At the DFT (r2SCAN) level, Cs3FeBr5 (I4/mcm, no. 140) shows a volume of 39.8 Å³ per atom.
At the DFT (r2SCAN) level, La12MgCu5 (Immm, no. 71) shows a volume of 30.4 Å³ per atom.
At the DFT (r2SCAN) level, Ba2ThPuO6 (I4/m, no. 87) shows a volume of 17.5 Å³ per atom.
According to DFT-PBEsol, Zr2TiWSi4 (Pm, no. 6) has a volume of 15.7 Å³ per atom.
According to r2SCAN-L, WRu2Zn (Fm-3m, no. 225) has a volume of 14.3 Å³ per atom.
According to SevenNet-0 (machine-learned potential), ScZr5 (Cm) (at 1 GPa) has a volume of 23.3 Å³ per atom.
At the DFT-PBEsol level, LiAuBi2Se4 (P2/m) shows a volume of 23.5 Å³ per atom.
At the DFT (r2SCAN) level, TaMoPt2 (P4/mmm, no. 123) shows a volume of 15.6 Å³ per atom.
According to r2SCAN+rVV10, Ba4As2I (R-3m) has a volume of 46.2 Å³ per atom.
At the OFR2 level, NaLiTiF6 (P312, no. 149) shows a volume of 11.3 Å³ per atom.
According to revTPSS, AgAl5 (R-3m, no. 166) has a volume of 16.1 Å³ per atom.
According to r2SCAN+U, Fe19Ga9O40 (C2, no. 5) has a volume of 10.8 Å³ per atom.
According to PET-OMat-S (machine-learned potential), Hf3Zr2CrN6 (P2/m, no. 10) has a volume of 11.4 Å³ per atom.
At the DFT (r2SCAN) level, YIr4Ga6 (I-42m, no. 121) shows a volume of 17.9 Å³ per atom.
At the hybrid DFT (HSE06) level, fluorite-type PtAl2 (Fm-3m) shows a volume of 17.1 Å³ per atom. As measured, it has a volume of 17.20 Å³/atom (diffraction).